Task: estimate the r2SCAN+rVV10 result for orthorhombic CuBiSe$_{2}$ in Pnma, orthorhombic.
Answer: elastic constant (C44) 24.1 GPa, elastic constant (C55) 17.4 GPa and elastic constant (C66) 21.5 GPa

Measurements on SnAu (P63/mmc) find a volume of 22.35 Å³/atom (diffraction).
Q: What does GGA-PBEsol give for δ-SnAu?
A: The volume is 22.5 Å³ per atom.